formula & space group & case & expt. & method & remark & result \\
\hline
Cl₆IrLi₂ & R-3, no. 148 & - & - & rVV10 & - & density of states within about 0.4 eV of the Fermi level 0.595 states/eV per atom; spin polarisation near the Fermi level -31.82 %; largest spin moment on one atom 0.522 μB \\
HfNiRuSc & F-43m, no. 216 & cobalt substituting for ruthenium, 1 in every 8 substituted & - & DFT (PBEsol) & - & density of states within about 0.4 eV of the Fermi level 0.681 states/eV per atom \\
Ag₂CuNi₉ & C2/m, no. 12 & - & - & DFT (r2SCAN) & - & density of states within about 0.4 eV of the Fermi level 1.025 states/eV per atom; spin polarisation near the Fermi level -71.30 %; highest zone-centre vibration of the computed cell 279.6 cm⁻¹; largest spin moment on one atom 0.841 μB; energy of mixing from Ni3Cu and Ni3Ag in the R-3m structure 7.299 meV/atom \\
Al₈CaMn₄ & I4/mmm, no. 139 & - & - & hybrid DFT (HSE06) & not the ground state; doubtful & density of states within about 0.4 eV of the Fermi level 0.369 states/eV per atom \\
AlN₆W₅ & P3m1, no. 156 & neutral tungsten on the aluminum site, supercell of 48 atoms & - & DFT (PBEsol) & - & density of states within about 0.4 eV of the Fermi level 0.516 states/eV per atom \\
TeV₃ & I-42m, no. 121 & - & - & DFT (r2SCAN) & - & density of states within about 0.4 eV of the Fermi level 0.928 states/eV per atom \\
AlB2-type B₂W & P6/mmm, no. 191 & - & - & DFT (r2SCAN) & - & density of states within about 0.4 eV of the Fermi level 0.424 states/eV per atom \\
Y3Zn2Al7 & C2/m & Lu substituting for Y (16-fold site), 1 in 9 & - & DFT (r2SCAN) & - & density of states within about 0.4 eV of the Fermi level 0.331 states/eV per atom \\
V5W3Pd4 & I4mm & I4mm order with 50% unlike pairs & - & AM05 & - & density of states within about 0.4 eV of the Fermi level 0.825 states/eV per atom \\
AuCdY & P4/mmm, no. 123 & - & - & OFR2 & - & density of states within about 0.4 eV of the Fermi level 0.432 states/eV per atom \\
CrPd₁₂Sn₃ & P4/mmm, no. 123 & indium substituting for tin (site 1 of 2), 1 in every 6 substituted & - & r²SCAN+rVV10 & - & density of states within about 0.4 eV of the Fermi level 0.671 states/eV per atom; spin polarisation near the Fermi level 27.13 %; net spin moment of the cell 6.308 μB; largest spin moment on one atom 3.463 μB \\
NbW3S7Te & P3m1 & N substituting for S (site 4 of 7), 1 in 21 & - & HSE06+D3(BJ) & - & density of states within about 0.4 eV of the Fermi level 0.261 states/eV per atom \\
Nb₂Sn₃Te₁₀ & P-3m1, no. 164 & - & - & LAK & - & density of states within about 0.4 eV of the Fermi level 0.465 states/eV per atom \\
MnSb₂Yb & P4/nmm, no. 129 & up-up-down-down antiferromagnetic order & MnSb2Yb (orthorhombic Pnma): ordered moment 3.17 μB (single crystal, for Mn, single-crystal neutron diffraction) & DFT (PBEsol) & 4f moments left out & density of states within about 0.4 eV of the Fermi level 0.594 states/eV per atom; largest spin moment on one atom 3.102 μB; energy relative to the parallel start -75.96 meV per Mn atom \\
rock salt CHf & - & fluorine substituting for carbon, doped with 6.25% fluorine & - & hybrid DFT (HSE06) & - & density of states within about 0.4 eV of the Fermi level 0.152 states/eV per atom \\
La3Ni2N6 & I4/mmm & - & - & vdW-DF-C09 & doubtful: the average over energy may be far from the value at the Fermi level itself, and can even change the other way & density of states within about 0.4 eV of the Fermi level 0.679 states/eV per atom \\
GeSe & P-1, no. 2 & - & - & r²SCAN+D3(BJ) & - & density of states within about 0.4 eV of the Fermi level 0.079 states/eV per atom; highest zone-centre vibration of the computed cell 303.3 cm⁻¹ \\
HfN₆Sc₅ & C2/m, no. 12 & - & - & r²SCAN+SOC & - & density of states within about 0.4 eV of the Fermi level 0.124 states/eV per atom \\
ordered Ge₀.₁₂₅Si₀.₈₇₅ & R-3m, no. 166 & arsenic substituting for germanium, +0.8% (0001) biaxial strain ({111} of the parent cubic lattice), 1 out of 4 replaced & - & HSE12 & - & density of states within about 0.4 eV of the Fermi level 0.340 states/eV per atom \\
Al₃FeTi₂ & P6₃/mmc, no. 194 & neutral vacancy on the titanium sublattice, supercell of 36 atoms & - & DFT (r2SCAN) & doubtful & density of states within about 0.4 eV of the Fermi level 0.747 states/eV per atom; spin polarisation near the Fermi level 6.19 %; net spin moment of the cell 7.308 μB; largest spin moment on one atom 2.176 μB \\
Mn8BeSn15 & Imm2 & - & - & hybrid DFT (HSE06) & - & density of states within about 0.4 eV of the Fermi level 0.421 states/eV per atom; spin polarisation near the Fermi level -33.04 %; largest spin moment on one atom 3.727 μB \\
Mo2VPtSe8 & P2/m & at 2 GPa & - & r²SCAN+rVV10 & doubtful: the average over energy may be far from the value at the Fermi level itself, and can even change the other way & density of states within about 0.4 eV of the Fermi level 0.623 states/eV per atom \\
ordered MoZrS₂.₅Te₁.₅ & P3m1, no. 156 & constrained to the Mo₂W₂S₅Te₃ lattice & - & r²SCAN+rVV10 & - & density of states within about 0.4 eV of the Fermi level 0.314 states/eV per atom; spin polarisation near the Fermi level 12.36 %; shear modulus (Hill average) 25.15 GPa; Young's modulus (Hill average) 67.30 GPa; elastic constant C11 165.6 GPa; elastic constant C12 90.73 GPa \\
TcPdO4 & P21/c & +3% biaxial strain in the (001) plane & - & TASK & - & density of states within about 0.4 eV of the Fermi level 0.515 states/eV per atom \\
Fe₂NNiZn & P4/mmm, no. 123 & manganese substituting for nickel, doped with 25% manganese & - & r²SCAN+rVV10 & - & density of states within about 0.4 eV of the Fermi level 0.500 states/eV per atom; spin polarisation near the Fermi level -61.63 %; net spin moment of the cell 23.32 μB; largest spin moment on one atom 3.133 μB \\
Ca4HfNb3N8 & R-3m & neutral Ca vacancy (site 1 of 2), 32-atom cell & - & mBEEF & - & density of states within about 0.4 eV of the Fermi level 0.248 states/eV per atom \\
C₂HfW₂ & R-3m, no. 166 & - & - & r²SCAN-L & - & density of states within about 0.4 eV of the Fermi level 0.424 states/eV per atom \\
ordered Hf₀.₅Zr₀.₅Se₁.₇₅Te₀.₂₅ & Cm, no. 8 & at 3 GPa & - & vdW-DF-cx & - & density of states within about 0.4 eV of the Fermi level 0.173 states/eV per atom \\
AlC₂NbW₂ & P6₃/mmc, no. 194 & constrained to the ZrW₂AlC₂ lattice & - & hybrid DFT (HSE06) & doubtful: the average over energy may be far from the value at the Fermi level itself, and can even change the other way & density of states within about 0.4 eV of the Fermi level 0.425 states/eV per atom \\
Au₂InMg₃ & Pmc2₁, no. 26 & tin substituting for indium, 1 in every 4 substituted & - & hybrid DFT (HSE06) & - & density of states within about 0.4 eV of the Fermi level 0.242 states/eV per atom \\
L21 AlCo₂Mn & - & zinc substituting for manganese, 1 in every 8 substituted & - & optB88-vdW & - & density of states within about 0.4 eV of the Fermi level 0.795 states/eV per atom; spin polarisation near the Fermi level 49.26 %; net spin moment of the cell 28.03 μB; largest spin moment on one atom 2.685 μB \\
Ba₄Ge₄MnZn₃ & I-42m, no. 121 & - & - & BEEF-vdW & - & density of states within about 0.4 eV of the Fermi level 0.275 states/eV per atom; spin polarisation near the Fermi level 9.58 %; largest spin moment on one atom 3.835 μB \\